KCdCo2Cl8 (P-1) by r²SCAN+U+rVV10 -> ΔE_f -1.2 eV/atom
CsCrVCl6 (P312) by r²SCAN+U+rVV10 -> ΔE_f -1.7 eV/atom
Sc2IrGa3 (Fmmm) by r2SCAN -> ΔE_f -0.8 eV/atom
pyrite-type MgTe2 by r²SCAN0 -> ΔE_f -0.8 eV/atom
monoclinic MoV2N (C2/m, monoclinic) by r2SCAN -> ΔE_f -0.7 eV/atom
MgHgTe2 (R3m) by r²SCAN+rVV10 -> ΔE_f -0.6 eV/atom
příbramite (CuSbSe2) (Pnma, orthorhombic) by r²SCAN+rVV10 -> ΔE_f -0.2 eV/atom; vs measured: formation enthalpy -0.2552 eV/atom (powder, 298 K, EMF)
tetragonal Ni5CdP (P4/mmm, tetragonal) by HSE06 -> ΔE_f -0.2 eV/atom
rhombohedral Rb6IF12 (R-3, rhombohedral) by r2SCAN -> ΔE_f -2.3 eV/atom
tetragonal Ti5Mo4Cu (P4/mmm, tetragonal) by PET-OMat-S (machine-learned potential) -> ΔE_f -0.1 eV/atom
rhombohedral Ta2ZnC (R3m, rhombohedral) by HSE06 -> ΔE_f -0.5 eV/atom
rhombohedral LaAuGa2 (R-3m, rhombohedral) by r²SCAN+SOC -> ΔE_f -0.7 eV/atom
La2InGaO6 (P21/m), no spin by r²SCAN+U -> ΔE_f -2.9 eV/atom
orthorhombic Fe2SiP (Pmc21, orthorhombic) by r2SCAN -> ΔE_f -0.3 eV/atom
orthorhombic Zr3MoN6 (Cmc21, orthorhombic) by r2SCAN -> ΔE_f -1.4 eV/atom
RhPtZnCd (Pmmm) by PET-MAD-S 1.6 (machine-learned potential) -> ΔE_f -0.4 eV/atom